[r²SCAN] Al4Co25 (I-43m): average volume per atom = 11.2 Å³ per atom
[rVV10] C6H7N3OS (P21/c), at 1 GPa: average volume per atom = 9.7 Å³ per atom; vs observed: C6H7N3OS (P21/c) at ambient pressure: volume 9.96 Å³/atom (294 K, diffraction)
[r²SCAN+rVV10] FrSbCl6 (C2/c): average volume per atom = 29.8 Å³ per atom
[HSE06] ZnNa2F4 (I4/mmm): average volume per atom = 13.5 Å³ per atom
[LDA] Al4InTi5 (P4/mmm): average volume per atom = 15.8 Å³ per atom
[r²SCAN+rVV10] CsBSe3 (Cc): average volume per atom = 28.5 Å³ per atom; vs observed: CsBSe3 (P21/c): volume 28.56 Å³/atom (diffraction)
[HSE06+D3] C3H12GaN (R3m), at 4 GPa: average volume per atom = 7.5 Å³ per atom; vs observed: C3H12GaN (R3m) at ambient pressure: volume 9.78 Å³/atom (150 K, diffraction)
[GGA-PBEsol] MnHf2O3 (P-62c): average volume per atom = 11.8 Å³ per atom
[r²SCAN] Co3Ti2Si (R-3m): average volume per atom = 12.1 Å³ per atom
[r²SCAN] Al5Co6Mn (Cmmm): average volume per atom = 11.4 Å³ per atom
[rMS-RPBEl] In3Rh2 (P-3m1): average volume per atom = 19.3 Å³ per atom
[HISS] Mo2W (P-1): average volume per atom = 15.5 Å³ per atom
[r²SCAN+U] CrLi5Cl8 (Cmmm): average volume per atom = 19.0 Å³ per atom
[optPBE-vdW] CuPd5P (P4/mmm): average volume per atom = 15.1 Å³ per atom
[PET-OMAD-S+D3(BJ) (machine-learned potential)] Sb4Se3 (R-3m), biaxial ε∥ = -3%, (0001) plane: average volume per atom = 25.3 Å³ per atom
[LDA] 1T-HfSe2, biaxial ε∥ = -2.4%, (0001) plane: average volume per atom = 22.3 Å³ per atom
[HSE06] fluorite-type SrCl2 (Fm-3m): average volume per atom = 28.7 Å³ per atom; vs observed: volume 28.30 Å³/atom (diffraction)
[GGA-PBEsol] Mg2Zr2Li (I4/mmm): average volume per atom = 20.5 Å³ per atom
[r²SCAN] Sn3IrLa3 (C2/m): average volume per atom = 28.7 Å³ per atom
[r²SCAN] Zn3Si5N8 (P1): average volume per atom = 10.5 Å³ per atom
[r²SCAN] Ir3Rh3GeAs3 (P-6m2): average volume per atom = 16.6 Å³ per atom
[r²SCAN+D3(BJ)] TiNbVW (F-43m): average volume per atom = 15.6 Å³ per atom
[r²SCAN] SrPbCdO2Br2 (Cm): average volume per atom = 23.2 Å³ per atom
[r²SCAN] IrRh (I41/amd): average volume per atom = 13.9 Å³ per atom